DFT results

When Np2NiIr3 (R-3m) is calculated with r2SCAN, the volume is 17.3 Å3/atom. We ran r²SCAN+rVV10 on PaOCl (C2/m) and found that its formation energy relative to the convex hull is 34 meV atom⁻¹, its cohesive energy is 6.56 eV per atom, its mass density is 7.58 g/cm³ and its formation energy with SOC is -2.877 eV per atom. We ran r2SCAN on Sn4AuNi2 (R-3m) and found that its Drude plasma energy is 5.8 eV, its RMS Fermi speed is 0.84 ×10⁶ m/s, its ħω_ln is 12 meV, its α²F(ω)/ω-weighted RMS phonon energy is 15 meV, its electron-phonon coupling constant λ times mean square phonon energy is 63 meV² and its energy below which phonons contribute 50% of the EPC constant λ is 13 meV. We ran DD-RSH-CAM on substitutional Mo on the Al site (Mo_{Al}) in YAG (YAG) (Ia-3d) (position 16a, x/a = 0, y/b = 0, z/c = 0) and found that its E_ZPL (hole capture, initial charge 0) is 4.38 eV, its ⟨ħω⟩ (h⁺ capture, initial q = 0) is 82 meV and its emission peak energy for radiative hole capture in charge state 0 is 3.20 eV. We ran r2SCAN on Zn2MnBa2As2O2 (I4/mmm) (under biaxial strain of +1% in the (001) plane, other dimensions fixed) and found that its total magnetic moment per atom is 0.54 μB per atom. When AuSc3O6 (P-1) is calculated with r2SCAN, the static k value is 18.2. We ran r2SCAN on the CoCr3 (110) surface (Pm-3n) (terminated by a half layer of Cr over Cr and Co) and found that its vacuum work function is 3.81 eV. We ran HSE06 on InBa2SbTe5 (Cmc2_1) and found that its calculated minimum direct band gap is 1.51 eV, its calculated band gap including spin-orbit coupling is 1.09 eV and its calculated lowest direct bandgap including spin-orbit interaction is 1.33 eV. When Eu3GeO5 (Cmc2_1) is calculated with HSE06, the calculated band gap Eg is 1.51 eV. When pseudowollastonite (calcium metasilicate) (C2/c) is calculated with r2SCAN, the average frequency weighted by the Ca partial VDOS is 201 cm-1, the average frequency weighted by the Si partial VDOS is 595 cm-1 and the average frequency weighted by the O partial VDOS is 483 cm-1. We ran r²SCAN + spin-orbit coupling on conduction-band electrons in benitoite-type CaKP3O9 and found that its maximum power factor per unit relaxation time (PF/τ) at 300 K is 3.0 ×10¹⁰ W/(m K² s) and its maximum power factor per unit relaxation time (PF/τ) at 900 K is 16 ×10¹⁰ W/(m K² s). We ran the study of adsorption in HSE06+D4 (starting from r²SCAN's structures) on the (010) surface of Hf5Sn2 (Cmcm) and found that its ΔE_ads of H (HSE06-D4) is -0.37 eV. We ran r2SCAN on SrCa11O12F12 (P1) and found that its calculated band gap Eg is 4.19 eV. When CdBaF4 (I4_1/amd) is calculated with r²SCAN+rVV10, the volume is 15.9 Å3/atom. When amorphous 92SiO2·8GeO2 is calculated with r²SCAN+rVV10 (remark: a learned potential made the glass; the cells have voids; this method failed its lab check; its conductivities tend to be low), the Allen–Feldman thermal conductivity κAF at T = 100 K is 0.446 W/(m K), the Allen–Feldman thermal conductivity κAF at T = 150 K is 0.617 W/(m K), the Allen–Feldman thermal conductivity κAF at T = 200 K is 0.734 W/(m K), the Allen–Feldman thermal conductivity κAF at T = 250 K is 0.819 W/(m K), the Allen–Feldman thermal conductivity κAF at T = 400 K is 0.970 W/(m K) and the Allen–Feldman thermal conductivity κAF at T = 500 K is 1.03 W/(m K). When lithium aluminum selenide (I-42d) (uniaxial strain ε = -2.4% along [100]) is calculated with r2SCAN, the hole effective mass (harmonic mean over directions) is 0.632 mₑ, the energy relative to the unstrained structure is 1.277 meV atom⁻¹ and the stress along the uniaxial loading direction (positive for tension) is -0.780 GPa. We ran r2SCAN on Cu3RhCa2 (R-3m) and found that its electronic DOS at the Fermi energy is 0.32 per eV per atom. We ran r2SCAN on Ga2In6PtO8 (Fm-3m) and found that its root-mean-square displacement of Pt along one axis at 0 K is 0.026 angstrom, its root-mean-square displacement of In along one axis at 0 K is 0.035 angstrom, its root-mean-square displacement of Ga along one axis at 0 K is 0.037 angstrom and its root-mean-square displacement of O along one axis at 0 K is 0.055 angstrom. When In on Zn's site next to interstitial H in wurtzite ZnO (P63mc) is calculated with HSE06, the metastable (1+/0) CTL above the VBM is 2.18 eV and the metastable (1+/0) CTL below the CBM is 0.35 eV. We ran r2SCAN on LaGaSi (P63/mmc) and found that its L* value is 76, its a* coordinate in CIELAB color space is 3, its CIE b* is 10 and its CIELAB chroma is 10. When Y3C (Immm) is calculated with r²SCAN+rVV10, the total magnetic moment per atom is 0.00 μB per atom. When MgFe2O4 (Fd-3m) is calculated with HSE06 (remark: not the ground state), the total magnetic moment per atom is 1.43 μB per atom. Experiment gives it a saturation moment per atom of 0.157 μB (spinel, 0 K). We ran r2SCAN on a (001)-oriented surface of ruarsite (RuAsS) (P2_1/c) (terminated by As over S) and found that its E_surf is 1.26 J/m^2. We ran r2SCAN on Cu3IrCa2Ge4 (P-4m2) and found that its E_form is -0.43 eV per atom. We ran SCAN on aluminum arsenate (F-43m) (remark: doubtful) and found that its hole effective mass (harmonic mean over directions) is 1.780 mₑ. We ran r2SCAN on ScYCa2S4 (P2/m) and found that its mean Bader basin volume V_Bader of Ca is 13.0 Å³, its mean Bader basin volume V_Bader of Y is 14.9 Å³, its mean Bader basin volume V_Bader of Sc is 11.5 Å³ and its mean Bader basin volume V_Bader of S is 28.8 Å³. When Bi2AlNa3 (Ibam) is calculated with r²SCAN+rVV10, the calculated minimum direct band gap is 0.71 eV and the calculated band gap including spin-orbit coupling is 0.19 eV. When VPo2 (C2/m) is calculated with r²SCAN with spin-orbit coupling, self-consistent, the MCA constant K from self-consistent r2SCAN calculations is 4.77 MJ/m³ and the magnetocrystalline anisotropy energy per magnetic site in r2SCAN with self-consistent spin-orbit coupling is 2.539 meV. We ran r2SCAN on L12 Pb3La (Pm-3m) and found that its mass density is 10.43 g/cm³, its cohesive energy is 3.65 eV per atom and its DOS at the Fermi level is 0.737 per eV per atom. When monoclinic lanthanum dititanate is calculated with BEEF-vdW, the volume is 13.2 Å3/atom. Experimentally, La2Ti2O7 (P21) has a volume of 12.65 Å³/atom (diffraction). We ran r2SCAN on In3PdSr3 (C2/m) and found that its E_form is -0.60 eV per atom. We ran HSE06+D3(BJ) on C4HN5 (P2_1/c) and found that its calculated band gap Eg is 5.17 eV.